LiScIn2Cl6 (Fm-3m); r²SCAN+rVV10; calculated band gap: 3.4 eV
Au₅Sb (#12); r²SCAN; ρλ product along the least favorable axis: 12.3 ×10⁻¹⁶ Ω m²
LaAl6 (P4/nbm); r²SCAN; unscreened intraband plasma energy: 4.10 eV; smallest eigenvalue of the unscreened plasma frequency tensor: 2.33 eV; lowest plasmon frequency: 13.93 eV; plasmonic figure of merit −ε′/ε″ at 633 nm: 0.05; percentage of solar radiation absorbed by an opaque slab: 32 %; light transmittance τv of a 10 nm layer: 11 %
Ca₃GaSn₁₂ (#123), tin-119 Mössbauer spectra; r²SCAN; average Mössbauer isomer shift (IS) referenced to CaSnO₃ or SnO₂: 2.65 mm/s
spinel MgGa2O4 (Fd-3m), (110) surface, ending in half a plane of O over half a plane of Ga, half a plane of O and MgGaO2, from the bulk band edges; r²SCAN; surface electron affinity χ: 3.5 eV
RbUO₂(NO₃)₃ (rubidium uranyl trinitrate) (#167); r²SCAN; total (electronic + ionic) dielectric constant: 5
BeHg4Te5 (I-4), +1.6% biaxial strain in the (001) plane; r²SCAN; strain energy per atom: 2.337 meV atom⁻¹; avg. in-plane stress (+ = tension): 0.724 GPa
La₂Pt₃CuAs₄ (#115); r²SCAN; shortest Pt–As bond length: 2.50 Å; shortest Cu–As bond length: 2.56 Å; shortest La–Pt bond length: 3.30 Å
Cs₂CaTa₆Cl₁₈ (#148); r²SCAN; Pugh ratio (K/G): 1.59; speed of longitudinal sound waves: 2.91 km/s; transverse sound velocity: 1.70 km/s; average speed of sound: 1.89 km/s; Debye temperature TD: 192 K; κph,min: 0.41 W m-1 K-1
Ca₅Sn₂N₆ (#12); r²SCAN shifted to the HSE06 gap; calculated absorption onset energy minus bandgap: 0.13 eV; threshold energy for direct absorption of 10 per micrometer: 3.19 eV; direct absorption coefficient at 589 nm: 0.00 per μm; ideal PCE at 0.5 μm absorber thickness (direct transitions only): 12.7 %
C₁₄H₁₀N₂NiO₄S₄ (#2); r²SCAN+rVV10; shortest N–H bond length: 1.04 Å; shortest H–C bond length: 1.08 Å; shortest C–O bond length: 1.22 Å; distance between nearest carbon atoms: 1.37 Å; shortest C–S bond length: 1.72 Å; shortest Ni–S bond length: 2.15 Å
C4H4N6S2 (C2/c); r²SCAN+rVV10; volume: 11 A^3/atom; vs observed: volume = 11.82 Å³/atom (293 K, diffraction)
InSb₃S₆ (#11); HSE06 + SOC; S (undoped, highest-σ direction, 900 K): -596 uV/K; S (undoped, second-best conducting axis, 900 K): 804 uV/K
Ag₂Se (silver(I) selenide) (#63); r²SCAN; real relative permittivity (n² − k²) at 633 nm: 12; imaginary part of the relative permittivity at 633 nm: 9.5
Co₃Zn₁₀ (#42); r²SCAN; mean Bader charge on cobalt atoms: -0.21 e; mean Bader charge on zinc atoms: 0.06 e
Ag3Mo3O9(AsO4) (P-1); r²SCAN; effective mass of electrons: 12.00 m_e
ordered Ge₀.₂₅Si₀.₇₅ (#115), +0.8% uniaxial strain along [100]; Tersoff (force field); volume: 21 A^3/atom
half-Heusler TaCoSn(100) slab, terminated by half a plane of Co over TaSn; r²SCAN; average surface stress (fxx + fyy)/2 (positive in tension): 2.7 N/m
YFeAl11 (C2/m); r²SCAN; second-order elastic constant C44: 54.1 GPa; second-order elastic constant C55: 51.9 GPa; second-order elastic constant C66: 48.4 GPa; second-order elastic constant C15: -0.4 GPa; second-order elastic constant C25: -9.3 GPa; second-order elastic constant C35: 5.2 GPa
DyPo (#225); r²SCAN+rVV10; interband part of Im ε(ω) at a photon energy of 0.5 eV: 11; interband part of Im ε(ω) at a photon energy of 0.75 eV: 5.6; interband part of Im ε(ω) at a photon energy of 1 eV: 4.5; interband part of Im ε(ω) at a photon energy of 1.25 eV: 3.9; interband part of Im ε(ω) at a photon energy of 1.5 eV: 4.1; interband part of Im ε(ω) at a photon energy of 2 eV: 3.5
C6H16N2O10Te2V2 (P-1); r²SCAN+rVV10; shortest N–H bond length: 1.04 Å; shortest H–C bond length: 1.09 Å; shortest H–O bond length: 1.61 Å; shortest V–O bond length: 1.61 Å; shortest O–Te bond length: 1.82 Å
Mg₃Al₂SiO₈ (#8), +0.5% biaxial strain in the (010) plane; HLE16; calculated lowest direct bandgap: 4.989 eV
RbKVSe2S (C2/m); r²SCAN+rVV10; rubidium electric field gradient (Vzz): 1.77 ×10²¹ V/m²; Rb-site field-gradient asymmetry parameter: 0.02; Rb NQCC (absolute value): 5.70 MHz; highest nuclear quadrupole resonance frequency of rubidium: 2.85 MHz; potassium electric field gradient (Vzz): -0.66 ×10²¹ V/m²; K-site field-gradient asymmetry parameter: 0.88
Cd(CH₄N₂S)₂(SCN)₂·2H₂O (#2), In incorporated on the Cd sublattice, in equilibrium with the phases into which the crystal would decompose; r²SCAN+rVV10 with HSE06 band edges; defect formation energy of the +1 charge state for EF at the valence band edge: -1.16 eV; defect formation energy of the 0 charge state for EF at the valence band edge: 1.60 eV; defect formation energy of the -1 charge state for EF at the valence band edge: 4.51 eV
NaAlGe(100) slab (#129), terminated by half a plane of NaAlGe over NaAlGe; r²SCAN; work function φ: 3.2 eV
Hg₂Ge₂AsP₃ (#5), at 300 K; r²SCAN; a-axis lattice thermal conductivity of a single 100 nm grain: 1.1 W m-1 K-1; b-axis lattice thermal conductivity of a single 100 nm grain: 1.1 W m-1 K-1; lattice thermal conductivity along the c axis within a single 100 nm grain: 1.2 W m-1 K-1
La₂C₂Cl(101) slab (#15), terminated by La over C₂Cl; r²SCAN; Δz of surface La (positive away from the slab center): -0.19 Å
SrScAs(100) slab (#129), 14.9 Å film; r²SCAN+D3(BJ)-ATM; E_surf: 1.0 J/m2
FrBiMgTe₃ (#11); r²SCAN+rVV10; E_hull: 11 meV atom⁻¹; mass density: 5.70 g/cm³; E_form (SOC): -0.784 eV per atom
NaCaPt₂P₂ (#26); r²SCAN; absorption cross section per particle volume (C_abs/V) for a small sphere immersed in water, 400 to 700 nm: 9.2 μm²/μm³; absorption cross section per particle volume (C_abs/V) for a small sphere immersed in water, 700 to 1350 nm: 3.2 μm²/μm³
monoclinic HfS₃(001) on an orthorhombic SnS(100) substrate; r²SCAN+rVV10; work of separation per unit area: 0.309 J/m2; d_min (film–substrate): 3.43 Å; dipole potential step across the interface: 0.142 eV
NaZnP (#129), Pm incorporated on the Na sublattice; HSE (remark: 4f levels left out); E(2+/+) - E_VBM: 1.18 eV; E_CBM - E(2+/+): 0.58 eV; E(+/0) - E_VBM: 1.69 eV; E_CBM - E(+/0): 0.08 eV